First-principles data

## orthorhombic Ba-Ag-Zn compound Ba2AgZn3 (Fmmm), Li_Ag, 1 out of 4
r2SCAN+SOC results
density of electronic states g(E) within roughly 0.4 eV on either side of the Fermi level: 0.734 states/eV per atom

## orthorhombic La-Ni-Zn-Ga compound LaNiZn2Ga (Imm2)
r2SCAN meta-GGA results
ΔHf: -0.4 eV per atom

## hexagonal Nb-Ni-Ga compound NbNiGa (P-6m2)
r2SCAN meta-GGA results
real dielectric function ε1(633 nm): 7.7
Im(ε) at 633 nm: 27

## orthorhombic yttrium rhodium germanide (YRhGe) (Pnma)
r2SCAN meta-GGA results
average imaginary part of the interband relative permittivity (800–2500 nm): 28

## monoclinic lanthanum vanadium silicide (La2V3Si4) (P21/c)
r2SCAN meta-GGA results
per-atom electron population of the occupied La(5d) states: 2.5
DOS-weighted average of E − EF over occupied La 5d states: -2.73 eV
per-atom electron population of the occupied La(4f) states: 0.2
DOS-weighted average of E − EF over occupied La 4f states: -1.69 eV
per-atom electron population of the occupied V(3d) states: 3.9
DOS-weighted average of E − EF over occupied V 3d states: -1.51 eV

## rhombohedral MnSiTe3 (R-3)
r2SCAN+rVV10 results
per-atom electron population of the occupied Mn(3d) states: 5.4
DOS-weighted average of E − EF over occupied Mn 3d states: -3.50 eV
per-atom electron population of the occupied Si(3p) states: 2.6
per-atom electron population of the occupied Te(5s) states: 1.8
DOS-weighted average of E − EF over occupied Te 5s states: -11.20 eV
per-atom electron population of the occupied Te(5p) states: 4.4

## PmUSn3 (P-1)
r2SCAN meta-GGA results
ρ: 8.99 g cm⁻³
signed distance to the hull of all other phases (positive above): 34 meV per atom
Fermi-level density of states: 0.45 per eV per atom

## orthorhombic magnesium cadmium telluride (MgCdTe2) (Amm2)
r2SCAN+rVV10 results
average Bader volume of Mg: 7.3 Å^3
average Bader volume of Cd: 24.2 Å^3
average Bader volume of Te: 52.1 Å^3

## orthorhombic tungsten copper silicide (WCuSi) (Pbcm)
r2SCAN meta-GGA results
net magnetization: 0.0 μB/atom

## tetragonal BaHI (P4/nmm)
r2SCAN+rVV10 results
barium phonon band centre: 84 cm-1
hydrogen phonon band centre: 749 cm-1
iodine phonon band centre: 72 cm-1

## TaIrGa (P-6m2)
r2SCAN meta-GGA results
free-carrier plasma energy without interband screening: 5.96 eV
lowest of the three principal unscreened plasma energies: 4.95 eV
energy of the lowest-lying plasmon: 13.84 eV
opaque-surface solar absorptance α_sol: 47 %
visible transmittance T_vis at a film thickness of 10 nm: 21 %
width of the hyperbolic region: 0.00 eV

## tetragonal lithium indium gallium telluride (Li2InGaTe4) (I-4)
r2SCAN+rVV10 results
B/G: 2.31
compressional wave velocity: 3.14 km/s
vt: 1.64 km/s
mean acoustic wave velocity: 1.84 km/s
Debye temperature: 174 K
κ_min: 0.36 W/(m·K)

## ScF3 (Pm-3m)
optB86b-vdW results
modulus of elasticity in shear (isotropic): 42.1 GPa
E_iso: 110 GPa
isotropic Poisson's ratio: 0.304
second-order elastic constant C11: 245 GPa
second-order elastic constant C12: 17.9 GPa
second-order elastic constant C13: 17.9 GPa

## hexagonal tantalum molybdenum nitride (TaMoN2) (P-6)
PET-OMat-S (machine-learned potential) results
remark: without LO-TO splitting
top zone-centre optical mode: 667 cm-1

## trigonal iron cobalt germanide (Fe3Co4Ge2) (P-3m1)
r2SCAN meta-GGA results
reflectance at a wavelength of 450 nm: 49 %
reflectance at a wavelength of 550 nm: 55 %
reflectance at a wavelength of 633 nm: 55 %
reflectance at a wavelength of 650 nm: 55 %

## cubic Au(111)/orthorhombic Ag2SeO4(001) contact
r2SCAN+rVV10 with HSE06 band edges results
remark: this method failed a lab check: a barrier's change between two metals on one substrate
electron Schottky barrier: 0.788 eV
hole Schottky barrier: 1.25 eV

## triclinic Mn-Cu-Zn compound MnCu8Zn2 (P-1)
r2SCAN meta-GGA results
DOS at the Fermi level: 0.27 per eV per atom

## tetragonal cadmium zinc telluride (CdZnTe2) (I-42d)
HSE06+D3 results
calculated minimum direct band gap: 2.00 eV
calculated band gap including spin-orbit coupling: 1.70 eV
ρ: 5.93 g cm⁻³
signed distance to the hull of all other phases (positive above): 4 meV per atom

## hexagonal Ni-Zn-Ga compound NiZn2Ga (P63/mmc)
r2SCAN meta-GGA results
ΔHf: -0.2 eV per atom

## triclinic zirconium titanium sulfide (Zr3Ti2S10) (P-1), P_S (site 3 of 5), 1 out of 20
rVV10 results
substitution energy: 2.5 eV

## tetragonal thorium zinc germanide (ThZnGe2) (I4/mmm)
r2SCAN meta-GGA results
abs(CQ) for Zn: 6.03 MHz
maximum zinc nuclear quadrupole resonance (NQR) frequency: 1.81 MHz

## NaLiBeF4 (Pnma)
r2SCAN meta-GGA results
sodium phonon band centre: 210 cm-1
lithium phonon band centre: 338 cm-1
beryllium phonon band centre: 725 cm-1
fluorine phonon band centre: 304 cm-1

## Al(SeO4)F (C2/c)
r2SCAN meta-GGA results
shear elastic modulus: 46.9 GPa
elastic modulus: 118 GPa
Poisson coefficient: 0.25
ρ: 3.74 g cm⁻³
bulk modulus (K): 76.9 GPa
elastic anisotropy index Aᵁ: 0.97

## cubic silver fluoride (AgF) (Pm-3m)
HSE06 hybrid DFT results
calculated energy gap: 1.3 eV
expt.: AgF (Fm-3m): band gap 2.8 eV (4.8 K)